Simulation summary

Mg₁₄NiMnO₁₆ (Pmmm, orthorhombic), calculated at 300 K by r2SCAN+U => cutoff frequency for 50% of the phonon heat transport 93 cm⁻¹, cutoff frequency for 90% of the phonon heat transport 307 cm⁻¹
Pb₂ZrTiO₆ (I4mm, tetragonal) by r2SCAN meta-GGA => rate of change of the top mode's frequency with pressure 6.7 cm-1/GPa, Grueneisen coefficient of the highest-lying vibrational mode 0.80, bulk modulus 96 GPa [lab value: PbZr0.5Ti0.5O3 (alloy): bulk modulus = 76 GPa (ceramic, sample possibly porous)]
AgHg₂AlS₄ (I4̄2m, tetragonal), V(Al) defect by r2SCAN with HSE06 band edges (remark: further charges may be stable) => charge-state transition level (3+/+) referenced to the VBM 0.74 eV, charge-state transition level (3+/+) under the CBM 0.82 eV, charge-state transition level (+/−) referenced to the VBM 0.95 eV, charge-state transition level (+/−) under the CBM 0.61 eV, charge-state transition level (−/3−) referenced to the VBM 1.35 eV, charge-state transition level (−/3−) under the CBM 0.21 eV
Mg₂PdSi (R3m, rhombohedral) by r2SCAN meta-GGA => unscreened Drude plasma frequency ħω_p 6.07 eV, lowest principal unscreened plasma frequency 4.29 eV, lowest bulk plasmon energy 14.72 eV, localized surface plasmon resonance quality factor −ε1/ε2 at 633 nm 0.01, solar absorptance of an opaque sample 43 %, visible light transmission (VLT) through a 10 nm film 38 %
K4Si23 (Pm-3n) by r2SCAN meta-GGA => V/N 20.2 Å³ per atom [lab value: volume = 20.24 Å³/atom (diffraction)]
Rb₂AgNbS₄ (Fddd, orthorhombic), Nb(Ag) defect by HSE06 hybrid DFT => charge-state transition level (+/0) referenced to the VBM 1.26 eV, charge-state transition level (+/0) under the CBM 1.87 eV, charge-state transition level (0/−) referenced to the VBM 3.07 eV, charge-state transition level (0/−) under the CBM 0.06 eV
GaPSiSe (P3m1) by DFT-LDA => computed direct gap Eg,dir 1.266 eV
Rb3GdO3 (C2/m) by r2SCAN+rVV10 => formation enthalpy -2.07 eV atom⁻¹